Computed values

1. α-silver aluminium oxide, Mo(Al) defect, 1 in 7: HSE06 theoretical maximum gap around the Fermi energy 1.372 eV, theoretical HOMO-LUMO gap 1.372 eV, net μ_spin per cell 3 μB [observed: undoped AgAlO2 (3-layer polytype, R-3m): band gap 3.2 eV (powder, diffuse reflectance)]
2. CaNi5In7 (space group Imm2): r²SCAN electric field gradient V_zz at Ca 0.72 ×10²¹ V/m², asymmetry parameter of the electric field gradient at Ca 0.26, Ca quadrupolar coupling magnitude 0.713 MHz, max. NQR freq. (Ca) 0.152 MHz